Calculated properties

Formula	Symmetry	Case	Theory	Remark	Calculated Eg [eV]	measured
ScPaVO₆	#5	-	HSE06	-	2.83	-
Ge2TeSe4S2	C2	-3% uniaxial strain along [010]	LAK	doubtful: so small a gap may close between the k-points	0.03	-
YCuTh₂O₅Se	#129	-	HSE06	-	2.53	-
Li₄NpO₅	#87	-	HSE06	-	4.05	-
MgAl₆O₁₀	#8	-	HSE06	-	4.70	-
tetragonal zinc diphosphide	-	ε = -2.25% along [001], all other strain components zero	LDA	-	1.26	unstrained ZnP2 (P43212): band gap = 2.1 eV (single crystal, indirect gap)
LaCoGeN(100) slab	#129	film 5.7 angstroms in thickness	HISS	-	0.00	-
CoIr₂	#164	-	r2SCAN	-	0.00	-
KPb2Cl5	P21/c	on the r2SCAN+rVV10 structure	LAK	-	4.31	band gap = 4.79 eV (monoclinic)
Ca3MgPd2	Immm	-	r2SCAN	-	0.00	-
Ca₃YO₄	#139	-	HSE06	-	0.00	-
HfS₂Br₂	#2	-	HSE06	-	2.53	-
defect chalcopyrite HgAl2Se4	I-4	-	HSE06	-	2.41	-
LiLu₂IrO₆	#14	-	r2SCAN	-	0.30	-
rubidium calcium chloride	#161	-	HSE06	-	6.57	-
TaNi₂	#65	-	PBEsol	-	0.00	-
LiPm₂OsO₆	#14	-	HSE06	4f levels left out	2.42	-
K2NiP2O6	R-3m	-	HSE06	-	4.99	-
BiTeS	#12	-	LDA	-	0.00	-
In3GaSe2S2	R3m	-	r²SCAN+D3(BJ)	-	1.11	-
dhcp iron monohydride(11-20) slab	-	film 5.2 angstroms in thickness	r2SCAN	-	0.00	-
AuTaBr₆	#148	-	RS-DDH	-	1.67	-
C₁₇H₁₆ClN₂O₂P	#2	-	HSE06	-	3.66	-
InAl(BO3)2	C2	-	evGW0	-	5.63	-
Cd₂AsI	#122	at the lattice parameters of Cd₂AsBr	HISS	-	1.95	-
PbSnP₄N₈	#7	-	HSE06	-	3.67	-
TaCo₄Al₅	#123	-	r2SCAN	-	0.00	-
trirutile zinc tantalate	-	-	QSGW	-	5.92	ZnTa2O6 (Pbcn): band gap = 4.36 eV
Ca2MgH6	P-3m1	-	HSE06	-	2.93	-
K₂ZnO₂	#72	-	HSE06	-	3.71	-
Ru₃Ir	#25	-	HISS	-	0.00	-
A-type Pr2O3	P-3m1	-	PBE0	4f levels left out	5.92	optical gap = 3.9 eV (at an unstated temperature, on a single crystal)